At the PET-OMAD-S (machine-learned potential) level, Cu$_2$HgIn$_2$Se$_4$S in Cm, monoclinic shows a V/N of 24.2 Å^3/atom.

According to r2SCAN, TiPtAu in I4mm, tetragonal has an enthalpy of formation of -0.77 eV atom⁻¹.

At the GFN1-xTB (tight binding) level, W$_3$TaS$_8$ in P$\bar{6}$m2, hexagonal shows a V/N of 17.0 Å^3/atom.

At the r²SCAN with HSE06's shift level, a-Si$_{32}$Ge$_{25}$Se$_{43}$ (remark: a learned potential made the glass; this method failed a lab check: Tauc gap, between like materials) shows a computed Tauc band gap of 1.310 eV.

At the r²SCAN+rVV10 level, RbEuI$_3$ in Cmcm, orthorhombic shows an upper limit of the phonon spectrum of 141 cm^-1, a highest zone-centre LO frequency of 141 cm^-1, a DOS-weighted average phonon frequency ω$_{av}$ of 67 cm^-1, a first-moment Debye temperature of 129 K, a widest gap in the phonon density of states of 0 cm^-1 and a zero-point energy (ZPE) of 12.5 meV per atom.

At the r2SCAN level, Sc$_4$NSe$_3$ in Cmmm, orthorhombic shows a stiffness coefficient c$_{11}$ of 181 GPa, a stiffness coefficient c$_{12}$ of 64.1 GPa, a stiffness coefficient c$_{13}$ of 73.2 GPa, a stiffness coefficient c$_{22}$ of 189 GPa, a stiffness coefficient c$_{23}$ of 40.3 GPa and a stiffness coefficient c$_{33}$ of 196 GPa.

According to r²SCAN+rVV10 with HSE06 band edges, fcc Pd (111)/rhombohedral LaSb$_5$O$_{12}$ (10$\bar{1}$4) (remark: this method failed a lab check: a barrier's change between two metals on one substrate) has a φ$_{Bn}$ of 1.97 eV and a φ$_{Bp}$ of 2.74 eV.

At the r2SCAN level, IrAl$_3$ in P6$_3$/mmc, hexagonal shows a superconducting pairing gap of 0.31 meV, a relative variation of the superconducting energy gap Δ of 120 %, a superconducting London penetration depth of 73 nm, a coherence length in the superconducting state of 230 nm, a γ (with electron-phonon mass enhancement) of 3.5 mJ/(K² mol of formula units) and a density of states at the Fermi level for both spins of 0.23 per eV per atom.

At the r2SCAN level, Pt$_2$GaSi in Pmmn, orthorhombic shows a color coordinate L* of 79, an a* coordinate in CIELAB color space of -2, a b* of 4 and a chroma (C*$_{ab}$) of 4.

According to r²SCAN + SOC, ScCrPd4Ga2 in P4/mmm has a palladium orbital moment m$_{orb}$ for S ∥ c of 0.004 Bohr magnetons and an orbital moment μ$_L$ of Pd for spins parallel to the a axis of 0.000 Bohr magnetons.

According to vdW-DF, CdSiN$_2$ in I$\bar{4}$2d, tetragonal (at 10 GPa) has a V/N of 11.9 Å^3/atom.

According to r²SCAN + SOC, electrons in Ag2GaBSe4 in I-4 has a thermopower S with 1e+18 carriers/cm³ at 300 K of -237 μV/K, a thermopower S with 1e+19 carriers/cm³ at 300 K of -84 μV/K and a thermopower S with 1e+20 carriers/cm³ at 300 K of -23 μV/K.

At the r2SCAN level, SrCa$_2$MgRh in P4/mmm, tetragonal shows a plasma frequency ω$_p$ of 3.65 eV, a Fermi-surface rms average of v$_F$ of 5.17 ×10⁵ m/s, a bulk resistivity × electron mean free path of 20.3 ×10⁻¹⁶ Ω m², a lowest plasma frequency ω$_p$ of 3.20 eV, a maximum plasma frequency of 4.41 eV and a figure of merit ρλ along the optimal transport axis of 14.1 ×10⁻¹⁶ Ω m².

According to r²SCAN shifted to the HSE06 gap, TiMnCoSi in F$\bar{4}$3m, cubic has an optical absorption coefficient for vertical transitions at a wavelength of 589 nm of 9.0 per μm and a theoretical maximum power conversion efficiency of a 0.5 μm thick solar cell from direct absorption of 23.1 %.

At the PBEsol level, Sc2IrNi3 in R-3m shows a V/N of 13.9 Å^3/atom.

At the HSE06 + SOC level, SrSnTe$_2$ in P4/mmm, tetragonal shows a S$_a$ (undoped, 300 K) of 157 μV/K, a S$_a$ (undoped, 600 K) of 112 μV/K, a S$_a$ (undoped, 900 K) of 88 μV/K, a c-axis Seebeck coefficient α$_c$ (undoped, T = 300 K) of 27 μV/K, a c-axis Seebeck coefficient α$_c$ (undoped, T = 600 K) of -19 μV/K and a c-axis Seebeck coefficient α$_c$ (undoped, T = 900 K) of -64 μV/K.

At the HSE06 level, Zn$_3$CdGe$_4$As$_6$Sb$_2$ in P1, triclinic shows a computed minimum vertical band gap of 0.647 eV.

At the r2SCAN level, Ba$_6$IrAu$_3$ in P2$_1$/c, monoclinic shows a plasma frequency ω$_p$ of 1.44 eV, a Fermi-surface rms average of v$_F$ of 2.38 ×10⁵ m/s, a lowest plasma frequency ω$_p$ of 1.12 eV and a maximum plasma frequency of 1.77 eV.

According to r2SCAN, LiIrF$_5$ in C2/c, monoclinic has an electron effective mass of 26.00 m0.

At the r²SCAN+rVV10 level, C$_{12}$H$_8$CuIN$_2$ in P$\bar{1}$, triclinic shows a V/N of 11.3 Å^3/atom. In the lab, it shows a volume of 11.80 Å³/atom (293 K, diffraction).

At the r2SCAN level, AgPt$_2$Te$_3$ in P$\bar{3}$m1, trigonal shows a Re ε$_r$ at 633 nm wavelength of 11 and an imaginary permittivity ε″ at 633 nm of 27.

At the MACE-MPA-0 (machine-learned potential) level, Zr$_4$CoCu in Cmmm, orthorhombic shows a V/N of 18.9 Å^3/atom.

According to r2SCAN, Ti$_6$RhGa in Amm2, orthorhombic has a number of 3d electrons per titanium atom in filled states of 2.9, a centroid of the occupied Ti 3d PDOS (E$_F$ = 0) of -1.40 eV, a number of 4d electrons per rhodium atom in filled states of 8.3, a centroid of the occupied Rh 4d PDOS (E$_F$ = 0) of -3.11 eV, a number of 4s electrons per gallium atom in filled states of 1.2 and a centroid of the occupied Ga 4s PDOS (E$_F$ = 0) of -6.94 eV.

According to r2SCAN, TlIn$_2$GaF$_6$ in R$\bar{3}$, rhombohedral has a number of 5p electrons per indium atom in filled states of 0.6, an occupied In 5p band centre relative to the VBM of -3.84 eV, a number of 4s electrons per gallium atom in filled states of 0.4, an occupied Ga 4s band centre relative to the VBM of -7.58 eV, a number of 4p electrons per gallium atom in filled states of 0.6 and an occupied Ga 4p band centre relative to the VBM of -5.64 eV.

According to r2SCAN, Tm$_6$Cu$_{16}$Al$_7$ in Fm$\bar{3}$m, cubic has an enthalpy of formation of -0.42 eV atom⁻¹.

According to SevenNet-0 (machine-learned potential), ZrTiPd$_2$Cu$_2$In$_2$ in P$\bar{4}$m2, tetragonal has a lowest optical phonon frequency at Γ (imaginary shown as negative) of -43.96 cm^-1.

At the r²SCAN+U level, Ca4FeO5 in C2/m (at 300 K) shows a median phonon mean free path for heat conduction of 57 nm, a median phonon group velocity (heat-carrying modes) of 4.2 km/s and a median τ of heat-carrying phonons of 11 ps.

According to MS-B86bl, SbO2IF8 in P21/c (at 6 GPa) has a computed bandgap of 3.09 eV.

At the r²SCAN + SOC level, C$_{22}$H$_{13}$IO$_2$ in P$\bar{1}$, triclinic shows a spin-orbit-induced spin splitting in the valence band of 0.00 meV, a linear-in-k valence-band spin-splitting parameter of 0.00 eV Å, a spin-splitting energy ΔE (CB) of 0.00 meV and a spin-splitting strength α in the conduction band of 0.00 eV Å.

According to r²SCAN+rVV10, Rb$_2$LiInP$_2$ in Ibam, orthorhombic has an E above hull of 0.0 meV per atom, an E$_{coh}$ of 2.80 eV atom⁻¹ and a ρ of 3.69 g cm⁻³.

At the r²SCAN+rVV10 level, AgIn$_2$Te$_4$ in I$\bar{4}$, tetragonal shows a maximum ρλ over the transport axes of 29.2 ×10⁻¹⁶ Ω m².

At the r2SCAN level, CaBi$_2$InO$_6$ in R3, rhombohedral shows a spontaneous magnetization of 0.079 T.